Computed values

* tungsten diarsenide in C2/m, using the NbAs$_2$ cell parameters: LDA N(E) within ~0.2 eV of E$_F$ 0.434 states/eV per atom
* CrB-type CaSi in Cmcm: r2SCAN N(E) within ~0.2 eV of E$_F$ 0.370 states/eV per atom, Drude plasma energy ħω_p averaged over directions 2.701 eV, direction-averaged ρλ 31.82 10⁻¹⁶ Ω m²
* rutile iridium(IV) oxide, -0.75% (100) biaxial strain: r2SCAN N(E) within ~0.2 eV of E$_F$ 0.472 states/eV per atom, Drude plasma energy ħω_p averaged over directions 3.936 eV, direction-averaged ρλ 11.88 10⁻¹⁶ Ω m², energy difference ΔE with respect to the unstrained lattice 1.311 meV atom⁻¹, mean in-plane normal stress in the tension-positive convention -2.662 GPa
* Ni$_3$Cu$_3$Sn$_2$ in P$\bar{6}$m2: r2SCAN N(E) within ~0.2 eV of E$_F$ 0.527 states/eV per atom, Hill-averaged shear modulus G$_H$ 56.94 GPa, Young's modulus E in the Hill approximation 152.3 GPa, elastic modulus C$_{11}$ 220.3 GPa, elastic modulus C$_{12}$ 119.2 GPa, elastic modulus C$_{13}$ 115.7 GPa
* HfPd$_2$Te$_4$Se$_2$ in P3m1, +0.8% (0001) biaxial strain: PBE+D3(BJ) N(E) within ~0.2 eV of E$_F$ 0.479 states/eV per atom, energy difference ΔE with respect to the unstrained lattice 1.082 meV atom⁻¹, mean in-plane normal stress in the tension-positive convention 0.885 GPa
* Heusler ZrCu$_2$Al: PBEsol N(E) within ~0.2 eV of E$_F$ 0.311 states/eV per atom, average v$_F$ 7.181 10⁵ m/s, Drude plasma energy ħω_p averaged over directions 5.359 eV, direction-averaged ρλ 12.11 10⁻¹⁶ Ω m²
* C15 YIr$_2$: PBE N(E) within ~0.2 eV of E$_F$ 0.609 states/eV per atom
* aluminium in Fm$\bar{3}$m, uniaxially strained by -0.5% along [110]: RPBE N(E) within ~0.2 eV of E$_F$ 0.390 states/eV per atom, average v$_F$ 14.92 10⁵ m/s, Drude plasma energy ħω_p averaged over directions 12.37 eV, direction-averaged ρλ 5.074 10⁻¹⁶ Ω m², energy difference ΔE with respect to the unstrained lattice 0.218 meV atom⁻¹, axial stress under uniaxial loading (tensile positive) -0.643 GPa [expt.: unstrained Al (Fm-3m): plasma energy 15 eV, product of resistivity and mean free path 7.6 10⁻¹⁶ Ω m² (single crystal, by Fuchs' model, residual resistivity against thickness)]
* NiCuAl$_3$ in P3m1: LDA N(E) within ~0.2 eV of E$_F$ 0.194 states/eV per atom
* D022 tantalum trialuminide: RPBE N(E) within ~0.2 eV of E$_F$ 0.166 states/eV per atom, average v$_F$ 3.449 10⁵ m/s
* NiAs-type SnCu, +2.4% (0001) biaxial strain: PBE N(E) within ~0.2 eV of E$_F$ 0.351 states/eV per atom, average v$_F$ 10.82 10⁵ m/s, energy difference ΔE with respect to the unstrained lattice 10.79 meV atom⁻¹, mean in-plane normal stress in the tension-positive convention 3.417 GPa
* niobium hemicarbide in P$\bar{3}$m1, under 6 GPa pressure: LDA N(E) within ~0.2 eV of E$_F$ 0.514 states/eV per atom, average v$_F$ 3.172 10⁵ m/s
* dibarium nitride in R$\bar{3}$m, +1.2% (0001) biaxial strain: revPBE N(E) within ~0.2 eV of E$_F$ 0.570 states/eV per atom, average v$_F$ 2.916 10⁵ m/s
* YC2 in P6/mmm, on the lattice of YB2: PBE N(E) within ~0.2 eV of E$_F$ 0.451 states/eV per atom
* ZrNi2Al in Fm-3m: SCAN N(E) within ~0.2 eV of E$_F$ 0.745 states/eV per atom, average v$_F$ 3.664 10⁵ m/s
* TaSi in P6$_3$/mmc: PBE N(E) within ~0.2 eV of E$_F$ 0.835 states/eV per atom
* MoGeC$_2$ in R3m: PBEsol N(E) within ~0.2 eV of E$_F$ 0.370 states/eV per atom, average v$_F$ 3.310 10⁵ m/s, Hill-averaged shear modulus G$_H$ 82.59 GPa, Young's modulus E in the Hill approximation 217.6 GPa, elastic modulus C$_{11}$ 339.2 GPa, elastic modulus C$_{12}$ 138.3 GPa
* Hf$_2$ZrTi$_2$N$_5$ in Cm: r2SCAN N(E) within ~0.2 eV of E$_F$ 0.390 states/eV per atom
* hcp Zn in P63/mmc: r2SCAN N(E) within ~0.2 eV of E$_F$ 0.166 states/eV per atom, average v$_F$ 15.15 10⁵ m/s
* RuO2 in P42/mnm, +2.25% uniaxial strain along [110]: PBE N(E) within ~0.2 eV of E$_F$ 0.604 states/eV per atom, energy difference ΔE with respect to the unstrained lattice 6.744 meV atom⁻¹, axial stress under uniaxial loading (tensile positive) 8.659 GPa
* In in I4/mmm, at 1 GPa: r2SCAN N(E) within ~0.2 eV of E$_F$ 0.414 states/eV per atom, average v$_F$ 15.93 10⁵ m/s, Drude plasma energy ħω_p averaged over directions 10.99 eV, bare in-plane plasma frequency ω$_p$,ab 11.17 eV, c-axis Drude plasma frequency 10.63 eV, direction-averaged ρλ 7.001 10⁻¹⁶ Ω m² [expt.: In (I4/mmm) at ambient pressure: plasma energy 10.9 eV (unrestricted Drude plus two-Lorentz fit)]
* hexagonal hafnium diboride, under 2.5 GPa pressure: PBEsol N(E) within ~0.2 eV of E$_F$ 0.100 states/eV per atom, Hill-averaged shear modulus G$_H$ 260.8 GPa, Young's modulus E in the Hill approximation 594.0 GPa, elastic modulus C$_{11}$ 637.9 GPa, elastic modulus C$_{12}$ 74.89 GPa, elastic modulus C$_{13}$ 138.9 GPa [expt.: HfB2 (AlB2 type, P6/mmm) at ambient pressure: Young's modulus 500 GPa; HfB2 (P6/mmm) at ambient pressure: shear modulus 223 GPa (ceramic)]
* B2 TiRu: WC N(E) within ~0.2 eV of E$_F$ 0.269 states/eV per atom, average v$_F$ 6.586 10⁵ m/s
* Li2ScTa in Pmm2, +0.75% uniaxial strain along [100]: vdW-DF2 (remark: doubtful: the average over energy may be far from the value at the Fermi level itself, and can even change the other way) N(E) within ~0.2 eV of E$_F$ 0.916 states/eV per atom
* beta-copper(I) antimonide: SCAN N(E) within ~0.2 eV of E$_F$ 0.281 states/eV per atom, average v$_F$ 6.407 10⁵ m/s
* HfTiCN in P3m1: r2SCAN N(E) within ~0.2 eV of E$_F$ 0.478 states/eV per atom, average v$_F$ 3.560 10⁵ m/s, Drude plasma energy ħω_p averaged over directions 3.978 eV, bare in-plane plasma frequency ω$_p$,ab 3.422 eV, c-axis Drude plasma frequency 4.903 eV, direction-averaged ρλ 13.31 10⁻¹⁶ Ω m²
* YTiGe in P4/nmm: WC (remark: doubtful: the average over energy may be far from the value at the Fermi level itself, and can even change the other way) N(E) within ~0.2 eV of E$_F$ 1.061 states/eV per atom
* AlB2-type YB2 in P6/mmm, -1.5% biaxial strain in the (10-10) plane: WC N(E) within ~0.2 eV of E$_F$ 0.328 states/eV per atom, average v$_F$ 5.930 10⁵ m/s, energy difference ΔE with respect to the unstrained lattice 7.494 meV atom⁻¹, mean in-plane normal stress in the tension-positive convention -6.736 GPa
* NiPd(11$\bar{2}$0) surface in R$\bar{3}$m, slab thickness = 7.9 Å: LDA N(E) within ~0.2 eV of E$_F$ 1.695 states/eV per atom, spin polarization near the Fermi level -69.78 %, maximum atom-resolved spin moment 0.905 Bohr magnetons
* Heusler LuNi2Sn in Fm-3m: LDA N(E) within ~0.2 eV of E$_F$ 0.619 states/eV per atom, average v$_F$ 4.042 10⁵ m/s
* MgSc2Al, (110) film, about 7 Å thick, with Zn for the outermost Mg: PBE N(E) within ~0.2 eV of E$_F$ 0.990 states/eV per atom
* CoCuAl$_3$ in P3m1: PBEsol N(E) within ~0.2 eV of E$_F$ 0.272 states/eV per atom, Hill-averaged shear modulus G$_H$ 87.67 GPa, Young's modulus E in the Hill approximation 215.8 GPa, elastic modulus C$_{11}$ 244.9 GPa, elastic modulus C$_{12}$ 84.31 GPa, elastic modulus C$_{13}$ 63.35 GPa